Q: What does r2SCAN with HSE06 band edges give for a sulfur vacancy (V_S) in lapieite (CuNiS3Sb) (site 4a at 0.21 0.13 0.91) (remark: further charges may be stable)?
A: The 0–0 transition energy for electron capture starting from charge state +1 is 0.99 eV, the reorganisation energy λ for electron capture by a centre of charge +1 is 0.54 eV, the mean phonon energy ħω for electron capture at q = +1 is 7 meV, the S (Huang–Rhys, lower bound) for e⁻ capture at q = +1 is 75.2, the classical barrier for nonradiative electron capture in the +1 charge state is 0.09 eV and the luminescence peak if a centre of charge +1 captures an electron radiatively is 0.44 eV.

Task: estimate the r2SCAN+rVV10 result for tetragonal Cd2HgMgS4 (I-42m).
Answer: computed band gap 1.60 eV

Q: What does HSE06 hybrid DFT give for B-tantalum pentoxide (C2/c)?
A: The atomic volume is 12.0 Å3/atom.
In experiments on Ta2O5 (Pmmm), the volume is 12.73 Å³/atom (diffraction).

Task: estimate the vdW-DF2 result for KH (Fm-3m).
Answer: formation energy -0.38 eV per atom
When it is measured, the formation enthalpy is -57.8 kJ/mol (298 K, standard heat of formation).

Task: estimate the r2SCAN meta-GGA result for hexagonal AgCuLaZn3 (P-6m2).
Answer: lightness (L*) 82, CIELAB a* -5, b* value 2 and CIE 1976 a,b chroma 5

Task: estimate the r2SCAN meta-GGA result for FeSn2 (Fddd).
Answer: C44 37.3 GPa, C55 46.2 GPa and C66 41.9 GPa

Task: estimate the HSE06 hybrid DFT result for orthorhombic AgLiRh4 (Pmmm).
Answer: min. optical phonon freq. at Γ (imag. as negative) 74.71 1/cm

Task: estimate the DFT (PBEsol) result for BaHSBr (P63mc) (on the lattice of BaHSI).
Answer: εs 9.2

Q: What does r2SCAN+U+rVV10 give for triclinic C14H18N2Ni2O14 (P-1)?
A: The C 2p electron count per atom (filled states) is 2.5, the DOS-weighted average of E − E_VBM over occupied C 2p states is -5.38 eV, the O 2p electron count per atom (filled states) is 4.9 and the DOS-weighted average of E − E_VBM over occupied O 2p states is -3.72 eV.

Q: What does r2SCAN meta-GGA give for single-layer MoSe2 with a Ga0.6Ta0.4O1.9 overlayer (remark: a learned potential made the glass; this method failed its lab check)?
A: The density of the dielectric is 5.780 g/cm^3 and the optical dielectric constant of the insulator is 3.450.

Task: estimate the r2SCAN+rVV10 result for BaIn6Bi2 (P4/mmm).
Answer: reflectance at 450 nm 72 %, reflectance at 550 nm 73 %, reflectance at 633 nm 75 % and reflectance at 650 nm 75 %

Q: What does r2SCAN+rVV10 give for C14 TiCr2 (P63/mmc) (at 9 GPa)?
A: The density of states within about 0.4 eV of the Fermi energy is 0.638 states/eV per atom.

Q: What does r2SCAN meta-GGA give for Fe3Ga (Pm-3n)?
A: The reflectance at 450 nm is 52 %, the reflectance at 550 nm is 60 %, the reflectance at 633 nm is 63 % and the reflectance at 650 nm is 63 %.

Task: estimate the DFT-LDA result for tetragonal Ga2Ge2NY2 (I4/mmm) (at 7.5 GPa).
Answer: density of states within about 0.2 eV of the Fermi energy 0.418 states/eV per atom

Q: What does r2SCAN meta-GGA give for hexagonal NReTc2 (P-6m2)?
A: The plasma energy ħω_p is 6.03 eV, the square root of the mean-square Fermi velocity is 6.21 ×10⁵ m/s, the interconnect figure of merit ρλ is 8.55 ×10⁻¹⁶ Ω m², the lowest free-carrier plasma energy is 5.32 eV, the ωp,max is 7.25 eV and the figure of merit ρλ along the optimal transport axis is 6.02 ×10⁻¹⁶ Ω m².

Q: What does r2SCAN+rVV10 give for red bronze KMo3O9?
A: The computed band gap is 0.73 eV.

Q: What does r2SCAN+rVV10 give for SrNb2O6 (101) deposited on MgF2 (101)?
A: The work of separation is 0.875 J/m2, the shortest interatomic distance across the interface is 2.01 angstrom and the interface dipole is -0.270 eV.

Task: estimate the r2SCAN meta-GGA result for hexagonal AsPdSc (P-62m).
Answer: plasma energy ħω_p 1.40 eV, square root of the mean-square Fermi velocity 3.25 ×10⁵ m/s, interconnect figure of merit ρλ 87.6 ×10⁻¹⁶ Ω m², lowest free-carrier plasma energy 1.09 eV, ωp,max 1.88 eV and figure of merit ρλ along the optimal transport axis 53.1 ×10⁻¹⁶ Ω m²

Q: What does r2SCAN+rVV10 give for rhombohedral K4Np3Te8V (R-3m)?
A: The EFG tensor eigenvalue Vzz for V is -1.15 ×10²¹ V/m², the EFG asymmetry (V) is 0.00, the magnitude of the V quadrupole coupling constant is 1.44 MHz and the highest zero-field quadrupole resonance frequency of the V nuclei is 0.309 MHz.

Q: What does DFT (PBEsol) give for monoclinic Fe2Nb9Ru (C2/m) (+1% biaxial strain in the (001) plane)?
A: The min. optical phonon freq. at Γ (imag. as negative) is 103.8 1/cm.

Q: What does r2SCAN meta-GGA give for triclinic AuF6Pt (P-1)?
A: The me* is 13.00 m_0.

Q: What does r2SCAN meta-GGA give for tetragonal In2Pd5Sn (I4/mmm)?
A: The Sn 5s electron count per atom (filled states) is 1.3, the centre of gravity of the occupied Sn 5s states with respect to the Fermi energy is -8.06 eV, the Sn 5p electron count per atom (filled states) is 2.6 and the centre of gravity of the occupied Sn 5p states with respect to the Fermi energy is -3.86 eV.

Task: estimate the DD-RSH-CAM result for an oxygen vacancy (V_O) in double perovskite La2MgO6Pt (site 4e at 0.34 0.21 0.04) (remark: further charges may be stable).
Answer: ε(1+/2+) − Ev 0.89 eV, Ec − ε(1+/2+) 4.15 eV, ε(0/1+) − Ev 1.88 eV and Ec − ε(0/1+) 3.17 eV

Task: estimate the DFT (PBEsol) result for hexagonal B2Ru3Y (P6/mmm).
Answer: bulk modulus 242 GPa

Q: What does r2SCAN with HSE06 band edges give for arsenic incorporated on the sulfur sublattice (As_S) in arsenopyrite-type FeSSb (in the growth that favours it most)?
A: The defect formation enthalpy with the Fermi energy at midgap is -0.07 eV.

Task: estimate the r2SCAN+rVV10 result for tetragonal La2Se4Yb (I-42d).
Answer: Se 4p electron count per atom (filled states) 4.5 and DOS-weighted average of E − E_VBM over occupied Se 4p states -3.72 eV

Q: What does DFT (PBEsol) give for cubic Laves phase Rh2Sm?
A: The atomic volume is 17.6 Å3/atom.
In experiments on Rh2Sm (Fd-3m), the volume is 17.86 Å³/atom (diffraction).

Task: estimate the r2SCAN meta-GGA result for monoclinic F8Rb2Sn (C2/m).
Answer: convex hull distance ΔE_hull 24 meV atom⁻¹, crystal binding energy relative to isolated atoms 3.51 eV per atom, ρ_calc 3.62 g/cm^3 and DFT+SOC formation energy -2.437 eV per atom

Task: estimate the r2SCAN shifted to the HSE06 gap result for Na3PdIn3O8 (R-3m).
Answer: direct absorption onset at α = 1 μm⁻¹ 3.92 eV, computed absorption threshold measured from the band-gap energy 0.62 eV, direct absorption onset at α = 10 μm⁻¹ 4.45 eV, α_direct at λ = 589 nm 0.00 per μm and ideal solar conversion efficiency of a 0.5 micron thick PV cell without phonon-assisted absorption 0.1 %

Q: What does DFT (PBEsol) give for monoclinic In3Se (C2/m)?
A: The density of states within about 0.4 eV of the Fermi energy is 0.380 states/eV per atom.

Q: What does r2SCAN+rVV10 with HSE06 band edges give for P4/nmm SnO(001) on P-1 HfZrO4(001) [baddeleyite (001)]?
A: The ΔEv (SnO relative to HfZrO4) is 3.12 eV and the ΔEc (SnO relative to HfZrO4) is -2.00 eV.

Q: What does r2SCAN+rVV10 with HSE06 band edges give for the InGaP2 (100) [zincblende (110)]/PbSe (100) heterojunction?
A: The ΔEv (InGaP2 relative to PbSe) is -0.350 eV.